formula; space group; observed; method; remark; result
monoclinic MnCrVS4; Cm, monoclinic; -; r2SCAN; -; "average phonon frequency 234 cm-1; equivalent Debye temperature for the first phonon frequency moment 449 K; largest phonon band gap 0 cm-1; vibrational zero-point energy 43.5 meV per atom; specific heat c_v at 298 K 0.544 J g⁻¹ K⁻¹"
monolayer GeSe on Ti(10-10); -; -; r2SCAN+rVV10; the sheet didn't stay whole; "unrelaxed work of adhesion 4.667 J m-2; vertical separation d_z at the interface 1.46 Å; contact work function 3.927 eV; vacuum level with the sheet relative to that without it 0.678 eV"
pyrite-type PdSe2; -; PdSe2 (Pbca): volume = 21.20 Å³/atom (diffraction); HISS; -; volume 19.9 Å³/atom
tetragonal Sr4Fe3IrO12; P4/m, tetragonal; -; r2SCAN+U; -; "mean Bader charge on strontium atoms 1.63 e; mean Bader charge on iron atoms 1.94 e; mean Bader charge on iridium atoms 2.27 e; mean Bader charge on oxygen atoms -1.22 e"
orthorhombic Zn3In5; Cmmm, orthorhombic; -; r2SCAN; -; "CIE L* 96; a* coordinate in CIELAB color space 0.00; colour coordinate b* 0.00; chroma C* 0.00"
triclinic C6H3I2NO3; P-1, triclinic; -; HSE06+D3; -; "calculated minimum direct band gap 2.847 eV; harmonic mean of the directional hole effective masses 1.418 m_e"
monoclinic Ag2CuPtO4; P2/m, monoclinic; -; r2SCAN; -; "DOS effective mass m_d* of the conduction band 1.2 m_e; effective density of states in the conduction band at 300 K 3.3e+19 cm^-3; separation between the lowest conduction band and the next one of the same spin 0.28 eV; hole effective mass 2.1 m_e; hole DOS effective mass 4.0 m_e; hole effective density of states (Nv) at 300 K 2e+20 cm^-3"
orthorhombic Ni3PtGa2; Cmmm, orthorhombic; -; r2SCAN; -; "CIE L* 81; a* coordinate in CIELAB color space -1; colour coordinate b* 11; chroma C* 11"